Computed values

crystal	symmetry	system	functional	remark	result	measured
tetragonal intermetallic CaZr2Ir2	I4/mmm	biaxial ε∥ = -3%, (001) plane	DFT-r2SCAN	-	a-axis lattice constant 4.374 Å; c-axis lattice parameter 11.36 Å; volumetric mass density 9.275 g/cm³; avg. NN distance rNN 2.776 Å; shortest Ca–X distance (X in the first shell) 3.352 Å; distance from calcium to the furthest atom in its first coordination sphere 3.584 Å	-
alpha-nitrogen	Pa-3	at 3 GPa	vdW-DF3-opt1	without LO-TO splitting	highest phonon wavenumber at q = 0 (without LO–TO splitting) 2343 1/cm	N2 (Pa-3) at ambient pressure: highest zone-centre phonon 2328 cm⁻¹ (Raman)
trigonal yttrium monoxide (YO)	P-3m1	-	r2SCAN+rVV10	-	computed bandgap 0.8 eV	-
monoclinic CuMn3(PO4)4	Pm	-	r2SCAN+U	metallic, and in good metals electrons carry most of the heat	ratio of bulk to shear moduli (K/G) 1.20; speed of sound (longitudinal) 5.98 km/s; transverse acoustic velocity 3.76 km/s; vm 4.14 km/s; ΘD 552 K; κph,min 1.5 W/mK	-
monoclinic potassium lead indium oxide (K2PbIn2O6)	C2/m	-	Boltzmann equation in r2SCAN	-	fraction of the phonon thermal conductivity carried by interband tunneling at 300 K (r2SCAN BTE) 6.34 %; r2SCAN Boltzmann-transport lattice thermal conductivity anisotropy (highest/lowest direction) at 300 K 2.84; r2SCAN BTE phonon thermal conductivity κph in the direction of poorest heat conduction at 300 K 2.14 W/mK; mean ratio of phonon line width to phonon frequency at 300 K (DFT-BTE, r2SCAN) 2.29 %; κl,avg (300 K, phonon BTE, r2SCAN) 4.67 W/mK	-
rhombohedral scandium indium oxide (ScInO3)	R-3	-	DFT-r2SCAN	-	effective mass of electrons 0.45 m0	-
TlSr2YCu2O7	P4/mmm	-	r2SCAN+U	-	E_hull 0.0 meV per atom; volumetric mass density 6.79 g/cm³; formation enthalpy with spin-orbit coupling -2.161 eV/atom	-
orthorhombic potassium lead fluoride (KPb2F5)	Cmcm	-	DFT-r2SCAN	-	E_hull 72 meV per atom; cohesion energy 3.94 eV/atom; volumetric mass density 4.89 g/cm³; formation enthalpy with spin-orbit coupling -2.491 eV/atom	-
LiAgBa2Br6	P21/c	-	r2SCAN+rVV10	-	electron density-of-states effective mass 0.42 m0; effective density of states in the conduction band at 300 K 6.8e+18 cm⁻³; E_CB2 − E_CB1 0.73 eV; hole effective mass 3.6 m0; density-of-states mass md* for holes 4.9 m0; valence band effective density of states Nv at 300 K 2.7e+20 cm⁻³	-
glassy B2O3-SiO2 (38.9 mol% B2O3, balance SiO2)	-	-	r2SCAN+rVV10	a learned potential made the glass	phonon heat capacity Cv(500 K) in the harmonic approximation 1.09 kJ/(kg K); phonon heat capacity Cv(600 K) in the harmonic approximation 1.17 kJ/(kg K)	-
hexagonal hafnium titanium nickel antimonide (Hf3Ti3NiSb2)	P-62m	-	DFT-r2SCAN	-	per-atom electron population of the occupied Hf(5d) states 3.3; Hf 5d-band center vs. EF (occupied states) -2.06 eV; per-atom electron population of the occupied Ti(3d) states 2.9; Ti 3d-band center vs. EF (occupied states) -1.43 eV; per-atom electron population of the occupied Ni(3d) states 8.7; Ni 3d-band center vs. EF (occupied states) -2.64 eV	-
1L-CF/1L-In2Se3-down	-	-	r2SCAN+rVV10	-	binding energy between the layers 11.8 meV Å⁻²; interlayer distance 3.08 Å; interface dipole Δ -0.0285 eV	-
triclinic rubidium potassium chromium oxide (RbKCrO3)	P-1	-	r2SCAN+U	-	dNN(Cr–O) 1.74 Å; dNN(K–O) 2.63 Å; dNN(Rb–O) 2.82 Å	-
LiLa2ReO6	P21/c	(010) surface, 8.5 Å film	r2SCAN+rVV10	-	surface ionization potential (IP) 4.6 eV	-
orthorhombic magnesium vanadium nitride (Mg2VN3)	Cmc21	-	DFT-r2SCAN	-	dNN(V–N) 1.76 Å; dNN(Mg–N) 2.07 Å	-
monoclinic CeAgP4O12	P21/c	-	r2SCAN+U	-	average Bader volume per Ag atom 19.9 Å^3; average Bader volume per Ce atom 17.4 Å^3; average Bader volume per P atom 2.8 Å^3; average Bader volume per O atom 15.6 Å^3	-